{"formula": "HfRh3", "sg": "Pm-3m", "xc": "HSEsol", "θ_D [K]": 444, "lab value": "Debye temperature = 400 K (calorimetric, annealed 3 h at 1700 C)"}
{"formula": "half-Heusler ZrCoSb", "xc": "r2SCAN0", "θ_D [K]": 428, "lab value": "Debye temperature = 376 K (polycrystal, 96% dense, from elastic constants, from pulse-echo sound velocities)"}
{"formula": "rock-salt VN", "sg": "Fm-3m", "xc": "PBE0", "θ_D [K]": 911, "lab value": "Debye temperature = 420 K (B1, calorimetric, computed per mole of metal atoms only, low-temperature specific heat)"}